Simulation summary

When CuF3 (R-3c) is calculated with r2SCAN, the calculated E_g (direct) is 1.88 eV.

We ran HSE06 on gamma-silver tungstate and found that its calculated E_g (direct) is 3.29 eV. In experiments on Ag2WO4 (Fd-3m), the band gap is 3.21 eV (powder, diffuse reflectance).

When BaSr₃Sb₂O (No. 107) is calculated with HSE06, the calculated E_g (direct) is 1.38 eV.

We ran r2SCAN+rVV10 on GdBiSe₃ (No. 161) and found that its calculated E_g (direct) is 1.71 eV.

When LiCuS (No. 72) is calculated with HSE06, the calculated E_g (direct) is 3.01 eV.

We ran HSE06 on Ba₂MgCl₆ (No. 225) and found that its calculated E_g (direct) is 5.55 eV.

When Tl2Ba3N4 (Pnna) is calculated with HSE06, the calculated E_g (direct) is 1.56 eV and the calculated band-gap energy (incl. SOC) is 1.51 eV.

We ran HSE06 on GdFeO3-type BiRhO₃ and found that its calculated E_g (direct) is 1.99 eV.

When Na₃LuF₆ (No. 7) is calculated with r2SCAN, the calculated E_g (direct) is 6.44 eV.

We ran HSE06 on Tl₂Ge₂Se₅ (No. 15) and found that its calculated E_g (direct) is 2.24 eV.

We ran HSE06 on Sr₂GaAsO₆ (No. 225) and found that its calculated E_g (direct) is 2.00 eV.

We ran HSE06 on Cs₃Au₂I (No. 65) and found that its calculated E_g (direct) is 2.22 eV.

When CsSnAs (No. 186) is calculated with HSE06, the calculated E_g (direct) is 0.68 eV.

When LiMnGeF7 (P2) is calculated with HSE06, the calculated E_g (direct) is 4.34 eV.

When SeO₂ (selenium dioxide) (No. 26) is calculated with HSE06, the calculated E_g (direct) is 4.91 eV.

When KTaOBr4 (C2) is calculated with HSE06+D3, the calculated E_g (direct) is 3.31 eV, the ρ_calc is 5.05 g cm⁻³ and the decomposition energy (negative if stable) is -11 meV/atom.

We ran HSE06 on alpha-calcium borohydride (No. 70) and found that its calculated E_g (direct) is 6.29 eV.

We ran HSE06 on LaMoN3 (R3c) and found that its calculated E_g (direct) is 2.28 eV.

We ran r2SCAN on CuSi₂P₃ (No. 9) (no spin) and found that its calculated E_g (direct) is 0.52 eV.

When Bi₄Au₂O₉ (No. 114) is calculated with HSE06, the calculated E_g (direct) is 2.36 eV and the calculated band-gap energy (incl. SOC) is 2.03 eV.

We ran HSE06 on YOBr (yttrium oxybromide) (No. 129) and found that its calculated E_g (direct) is 5.69 eV.

We ran HSE06 on ordered ZrBr₁.₅Cl₁.₅ (No. 189) and found that its calculated E_g (direct) is 1.12 eV.

We ran HSE06 on NaBaLuF₆ (No. 82) and found that its calculated E_g (direct) is 8.79 eV.

When Sr2SnTe3 (P-3m1) is calculated with HSE06, the calculated E_g (direct) is 1.86 eV.

We ran HSE06 on Lu₂ZrO₄(SeO₄) (No. 121) and found that its calculated E_g (direct) is 4.66 eV.

When LaBi3O2Se4 (R3m) is calculated with HSE06+D3, the calculated E_g (direct) is 1.26 eV and the ρ_calc is 7.95 g cm⁻³.

We ran PBE on BaGeF₆ (barium hexafluorogermanate) (No. 166) and found that its calculated E_g (direct) is 5.66 eV.

When RbCu₂TaO₅ (No. 123) is calculated with r2SCAN+rVV10, the calculated E_g (direct) is 0.69 eV.

We ran HSE06 on Sr2NCl (R-3m) and found that its calculated E_g (direct) is 2.88 eV.

We ran HSE06 on RbGe₂Br₅ (No. 40) and found that its calculated E_g (direct) is 3.11 eV.

When RbSnBrF₂ (No. 11) is calculated with HSE06, the calculated E_g (direct) is 3.93 eV.

We ran r2SCAN+rVV10 on NIBr (No. 12) and found that its calculated E_g (direct) is 1.65 eV.